orthorhombic Ta3N5 | MS-B86bl | average volume per atom 12.9 Å^3/atom; vs observed: volume = 12.73 Å³/atom (diffraction)
HfSiO4 in I41/amd, P on Si's site next to a vacancy of Hf | HSE06 hybrid DFT (remark: P_Si–v_Hf can rearrange into a lower defect) | pair binding energy ((P_{Si}-V_{Hf})⁻ from P_{Si}⁺ + V_{Hf}²⁻, energy released on pairing) 1.21 eV
Mg3Zn2Ga in P4/mmm | r2SCAN meta-GGA | Zn 3d partial density of states at the Fermi level per eV per Zn atom 0.004 | Ga 4s partial density of states at the Fermi level per eV per Ga atom 0.11 | Ga 4p partial density of states at the Fermi level per eV per Ga atom 0.42
PbHg3F8 in Pm-3m, no. 221 | HSE06 hybrid DFT | calculated band gap Eg 2.94 eV
TiRh4Zn2Si in P4/mmm | r2SCAN meta-GGA | modulus of rigidity (G) 85.7 GPa | tensile modulus 228 GPa | ν 0.33 | density ρ 9.66 g/cm³ | modulus of hydrostatic compression 223 GPa | elastic anisotropy (universal index) 0.38
cubic GaSb(110)/cubic Mg3NF3(100) heterointerface | r2SCAN+rVV10 with HSE06 band edges | valence band offset of GaSb with respect to Mg3NF3 2.61 eV | conduction band offset of GaSb with respect to Mg3NF3 -2.25 eV
Sr2LaPt4Sn3 in P-4m2, no. 115 | r2SCAN meta-GGA | ⟨q_Bader⟩(Sr) 1.44 e | ⟨q_Bader⟩(La) 1.42 e | ⟨q_Bader⟩(Pt) -1.32 e | ⟨q_Bader⟩(Sn) 0.34 e
ordered Ba0.5Ca0.5Si2 in Pbam, no. 55 | r2SCAN meta-GGA | real part of the dielectric constant at a wavelength of 633 nm -3.7 | imaginary part of the dielectric function at 633 nm 11
Ti9Ta3Pd2Au14C8 in P-3m1, no. 164 | r2SCAN meta-GGA | magnetic moment per atom 0.00 μ_B/atom
PdCu5Ga2 in Pbam, no. 55 | r2SCAN meta-GGA | real part of the dielectric constant at a wavelength of 633 nm -8.9 | imaginary part of the dielectric function at 633 nm 12
Ca2Cu2Ag in P4/mbm, no. 127 | r2SCAN meta-GGA | maximum ρλ over the transport axes 16.5 ×10⁻¹⁶ Ω m²
Sr3Pt3Ga8 in C2/m, no. 12 | r2SCAN meta-GGA | interband ε2 at 0.5 eV 66 | interband ε2 at 0.75 eV 56 | interband ε2 at 1 eV 41 | interband ε2 at 1.25 eV 40 | interband ε2 at 1.5 eV 29 | interband ε2 at 2 eV 23
Fe3Zn3As4 in Cm, no. 8 | r2SCAN+rVV10 | largest atomic magnetic moment 3.02 μ_B | saturation magnetization 0.00 T | magnitude of the spin polarization at the Fermi level 0.00 % | energetic preference for ferromagnetism over the lowest-lying alternative ordering -117 meV per magnetic atom
Sn3Se7 in C2/m, no. 12 | PET-MAD, harmonic, on a structure that the potential relaxed and DFT didn't | lowest Γ-point optical phonon frequency from a machine-learned potential (negative if imaginary) 24 cm^-1 | highest Γ-point phonon frequency without LO-TO splitting (machine-learning potential) 284 cm^-1 | lowest cell-doubling zone-boundary phonon frequency (MLIP, imaginary modes shown as negative) -2 cm^-1 | phonon ω_max (MLIP) 285 cm^-1
NaSmTe2 in R-3m, no. 166, conduction-band electrons | HSE06 hybrid DFT | Seebeck coefficient α for a doping density of 1e+18/cm³ at 600 K -599 μV/K | Seebeck coefficient α for a doping density of 1e+19/cm³ at 600 K -402 μV/K | Seebeck coefficient α for a doping density of 1e+20/cm³ at 600 K -212 μV/K | Seebeck coefficient α for a doping density of 1e+21/cm³ at 600 K -71 μV/K
Lu2IrCo in P4/mmm, no. 123, at a pressure of 10 GPa | LAK | electronic density of states near the Fermi level (within about 0.2 eV) 0.317 states/eV per atom | avg. Fermi velocity vF 6.388 10⁵ m/s | spin polarization around the Fermi energy 7.34 % | largest on-site spin moment 1.341 μ_B
Ti3Co2Cu in P-3m1, no. 164 | SevenNet-l3i5 (machine-learned potential) | C44 24.20 GPa | ν (Hill average) 0.416 | aggregate compressional wave velocity VP 5.065 km/s | speed of sound (shear waves, polycrystal) 1.923 km/s | ΘD (elastic) 273.8 K
FeRhIrAl in F-43m, no. 216 | r2SCAN meta-GGA | ⟨q_Bader⟩(Fe) 0.81 e | ⟨q_Bader⟩(Rh) -1.06 e | ⟨q_Bader⟩(Ir) -1.88 e | ⟨q_Bader⟩(Al) 2.13 e
CaZnSe2 in R-3m, no. 166 | WC | hole conductivity effective mass (directional harmonic mean) 0.314 m_e | C12 45.96 GPa | C13 42.20 GPa | C33 104.1 GPa
Sc4TaN5 in Immm, no. 71 | r2SCAN meta-GGA | magnetic moment per atom 0.00 μ_B/atom
delafossite PtCoO2(0001)/cubic LaMg(111) | r2SCAN+rVV10 | work of separation (WoS) 5.03 J m-2 | closest atomic contact across the interface 2.63 Å | contact potential difference Φ(PtCoO2) − Φ(LaMg) 2.82 eV
Nb2Rh6B in Fm-3m, no. 225 | r2SCAN meta-GGA (remark: metallic, and in good metals electrons carry most of the heat) | B/G 2.45 | longitudinal speed of sound 6.15 km/s | shear wave velocity 3.16 km/s | average sound speed v_avg 3.54 km/s | characteristic Debye temperature Θ 440 K | minimum lattice contribution to the thermal conductivity 1.2 W/(m K)
LaVAl2 in R-3m, no. 166 | r2SCAN meta-GGA | density ρ 4.23 g/cm³ | ΔE vs. competing phases 203 meV per atom | cohesive energy 4.18 eV atom⁻¹ | N(EF) 0.45 per eV per atom
Tl2ThSnTe4 in P2/m, no. 10 | r2SCAN+rVV10 | average volume per atom 35.7 Å^3/atom
NaMn3(HPO4)2(PO4) in C2/c, no. 15 | r2SCAN+U | C11 142 GPa | C12 61.0 GPa | C13 71.5 GPa | C22 175 GPa | C23 68.8 GPa | C33 162 GPa
ScFe4P2 in P42/mnm, no. 136 | r2SCAN meta-GGA | hyperbolic bandwidth 0.00 eV | mean interband ε″ (800–2500 nm) 39
Mg2SiAl2 in P2/m | HSE06 hybrid DFT | calculated band gap Eg 0.00 eV
rutile GeO2 in P42/mnm, no. 136, hydrogen–arsenic defect pair (H_{i}–As_{Ge}) | r2SCAN meta-GGA | metastable (2+/+) level relative to the valence band maximum 2.24 eV | metastable (+/0) level relative to the valence band maximum 1.90 eV
Sr3Cu4Ag2 in C2/m, no. 12 | r2SCAN meta-GGA | calculated band gap Eg 0.00 eV
Ni5AlSb in P4/mmm, no. 123 | r2SCAN meta-GGA | E_f -0.27 eV atom⁻¹
hexagonal GaN(11-20)/orthorhombic MoO3(100) | r2SCAN+rVV10 | work of separation (WoS) 0.81 J m-2 | closest atomic contact across the interface 2.00 Å | interfacial dipole energy -0.60 eV
CdAlGaSe3Te in P1 | r2SCAN meta-GGA | static dielectric constant 9.5